Computed values

We ran r2SCAN on lithium orthothioborate (Pnma, No. 62) and found that its energy above the convex hull is 0.0 meV atom⁻¹, its E_coh per atom is 4.01 eV/atom and its crystallographic density Dx is 1.68 g/cm3.
When Ni₇As₂Te (I4/mmm, No. 139) is calculated with r2SCAN, the width of the photon-energy range with hyperbolic dispersion is 0.00 eV and the avg. Im ε_inter for λ from 800 to 2500 nm is 36.
When Na₂CeSbTe₄ (P2/m, No. 10) is calculated with r2SCAN+rVV10, the principal EFG component Vzz at the Sb site is 2.47 ×10²¹ V/m², the asymmetry parameter of the electric field gradient at Sb is 0.64, the magnitude of the Sb quadrupole coupling constant is 32.4 MHz and the max. NQR freq. (Sb) is 9.11 MHz.
When SrAg₂RhF₈ (P2/m, No. 10) is calculated with r2SCAN, the magnetization is 0.068 T and the spin polarisation P(EF) is -99 %.
When Ta₆InSb (Pm-3, No. 200) is calculated with PBEsol, the bulk modulus is 193 GPa.
We ran r2SCAN+rVV10 on SrB₂Se₆ (Cmc2₁, No. 36) and found that its atomic volume is 24.5 Å³ per atom.
We ran r2SCAN+rVV10 on C₅H₆O₇U (P2₁, No. 4) and found that its NN H–O separation is 0.99 Å, its NN H–C separation is 1.09 Å, its NN C–O separation is 1.25 Å and its NN U–O separation is 1.77 Å.
We ran r2SCAN on K₃Ag₂HP₄O₁₄ (P-1, No. 2) and found that its ΔE to next VB (same spin) is 0.00 eV.
We ran r2SCAN on Li₃Cr₂TiS₆ (C2/m, No. 12) and found that its maximum sphere-projected spin moment is 2.72 μ_B.
When Sc₈GaC₄ (I4/m, No. 87) is calculated with r2SCAN, the local magnetic moment on Ga is -0.08 μ_B and the local magnetic moment on C is -0.03 μ_B.
When orthorhombic perovskite NdTiO₃ (at T = 300 K) is calculated with r2SCAN+U, the κph is 5.8 W m-1 K-1, the lattice thermal conductivity κ_pure of isotopically pure material is 5.9 W m-1 K-1, the lattice thermal conductivity including grain-boundary scattering (100 nm grains) is 4.0 W m-1 K-1, the thermal diffusivity due to phonons is 2.1 mm²/s, the CV per unit volume is 2.70 MJ/(m³ K) and the heat-capacity-weighted anharmonic linewidth (% of frequency) is 2.1.
We ran HSE06+D3(BJ) on a neutral vacancy on the sulfur sublattice in HfPt₄S₂Se₈ (P-3m1, No. 164) (periodic cell with 45 atoms) and found that its calculated electronic gap between occupied and empty levels is 0.196 eV and its calculated largest spacing between adjacent energy levels near the Fermi level is 0.202 eV.
We ran r2SCAN with HSE06 band edges on a vacancy on the boron sublattice in magnesium boronitride (P4/mmm, No. 123) (in the growth environment that most promotes this defect) (remark: further charges may be stable) and found that its energy of formation for net charge +1 with the electron chemical potential at the VBM is 3.50 eV, its energy of formation for net charge -1 with the electron chemical potential at the VBM is 3.77 eV, its energy of formation for net charge -2 with the electron chemical potential at the VBM is 4.76 eV and its energy of formation for net charge -3 with the electron chemical potential at the VBM is 6.26 eV.
When demicheleite-(I) (bismuth sulfide iodide) is calculated with HSE06, the high-frequency dielectric constant is 8.35, the optical index n is 2.89, the linear birefringence is 0.638, the reflectance in the transparent region below the gap is 0.236 and the clamped-ion polarisability is 15.7 Å³ per formula unit.
We ran r2SCAN on Ca₂Al₇ (R-3m, No. 166) and found that its average energy of a set of vacancies is 0.47 eV.
When BeGeN₂ (I-42d, No. 122) (+1.6% equibiaxial strain in (001)) is calculated with r2SCAN, the a-axis lattice constant is 4.249 Å, the unit cell dimension c is 8.332 Å, the crystallographic density Dx is 4.841 g/cm3, the avg. NN distance rNN is 1.809 Å, the distance from nitrogen to the closest atom in its first coordination shell is 1.789 Å and the longest N bond length in the first coordination shell is 1.869 Å.
We ran r2SCAN on A15 V₃Sb and found that its minimum optical phonon frequency ω_min at the Γ point (imaginary modes negative) is 108.7 cm^-1.
We ran r2SCAN+rVV10 on the NbC(100)/single-layer PdS₂ junction and found that its ideal work of separation (unrelaxed) is 0.946 J/m2, its out-of-plane spacing between the 2D layer and the electrode is 2.704 Å, its contact work function is 3.703 eV and its change in E_vac after adding the 2D layer is 0.773 eV.
When ScMnGa₅ (P4/mmm, No. 123) is calculated with r2SCAN, the G is 47.0 GPa, the Young's modulus is 118 GPa, the ν is 0.26, the crystallographic density Dx is 6.34 g/cm3, the incompressibility K is 80.7 GPa and the elastic anisotropy index Aᵁ is 0.53.
When thallium(I) hexafluoroantimonate (R-3m, No. 166) (+4.5% shear deformation between [1-100] and [11-20]) is calculated with DD-RSH-CAM, the calculated band-gap energy is 7.88 eV.
We ran r2SCAN on LaNi4Al (P-6m2) and found that its n(La 5d) per atom summed over filled states is 2.5, its occupied La 5d band centre relative to EF is -2.83 eV, its n(La 4f) per atom summed over filled states is 0.2, its occupied La 4f band centre relative to EF is -1.81 eV, its n(Ni 3d) per atom summed over filled states is 8.9 and its occupied Ni 3d band centre relative to EF is -1.81 eV.
We ran r2SCAN on zinc blende magnesium selenide (F-43m, No. 216) (+1.5% equibiaxial strain in (001)) and found that its E_strain is 1.655 meV atom⁻¹ and its ⟨σ∥⟩ (tension positive) is 0.659 GPa.
We ran r2SCAN+U+rVV10 on MnAl2I6Br2 (C2/m) and found that its principal EFG component Vzz at the Mn site is 1.71 ×10²¹ V/m², its asymmetry parameter of the electric field gradient at Mn is 0.01, its magnitude of the Mn quadrupole coupling constant is 13.7 MHz, its max. NQR freq. (Mn) is 4.10 MHz, its principal EFG component Vzz at the Al site is -1.37 ×10²¹ V/m² and its asymmetry parameter of the electric field gradient at Al is 0.26.
We ran r2SCAN+U+rVV10 on Ti₃SBr₄Cl₃ (P3, No. 143) and found that its effective hole mass parallel to the ab plane is 6.6 mₑ and its hole effective mass along the c axis is 18 mₑ.
We ran r2SCAN+rVV10 on CsTlSnBr₆ (P312, No. 149) and found that its principal EFG component Vzz at the Cs site is -0.196 ×10²¹ V/m², its asymmetry parameter of the electric field gradient at Cs is 0.00, its magnitude of the Cs quadrupole coupling constant is 0.016 MHz, its max. NQR freq. (Cs) is 0.003 MHz, its principal EFG component Vzz at the Tl site is 7.07 ×10²¹ V/m² and its asymmetry parameter of the electric field gradient at Tl is 0.00.
When TlAg₂TcCl₈ (P-1, No. 2) is calculated with r2SCAN+rVV10 shifted to the HSE06 gap, the calculated absorption threshold measured from the band-gap energy is 0.46 eV, the photon energy at which the direct absorption coefficient reaches 10 μm⁻¹ is 1.23 eV, the direct absorption coefficient at 589 nm is 16 per μm and the theoretical maximum power conversion efficiency of a 0.5 μm thick solar cell from direct absorption is 16.7 %.
When alpha-elemental boron (R-3m, No. 166) (+2.4% equibiaxial strain in (0001)) is calculated with r2SCAN, the atomic volume is 7.6 Å³ per atom. In the lab, unstrained B (R-3m) shows a volume of 7.32 Å³/atom (diffraction).
We ran r2SCAN on 193Ir Mössbauer spectroscopy of IrSi₃P₃ (P2₁, No. 4) and found that its mean IS (vs. metallic Ir) is 0.33 mm/s.
We ran r2SCAN on ordered Zr₀.₅Ti₀.₅PdCuAl (P-4m2, No. 115) and found that its C11 is 236 GPa, its C12 is 89.0 GPa, its C13 is 141 GPa, its C33 is 184 GPa, its C44 is 70.5 GPa and its C66 is 24.2 GPa.
We ran r2SCAN+rVV10 on BaP₂N₄ (P6₃22, No. 182) and found that its enthalpy of formation is -1.05 eV/atom.
When AuCuIn₄ (P4/mmm, No. 123) (+0.5% equibiaxial strain in (110)) is calculated with HSE06, the minimum optical phonon frequency ω_min at the Γ point (imaginary modes negative) is 64.77 cm^-1.
We ran r2SCAN+rVV10 on C₆H₈AuCl₅N₄ (C2/c, No. 15) and found that its G is 6.0 GPa, its Young's modulus is 16.3 GPa, its ν is 0.37, its crystallographic density Dx is 2.61 g/cm3, its incompressibility K is 16.6 GPa and its elastic anisotropy index Aᵁ is 5.7.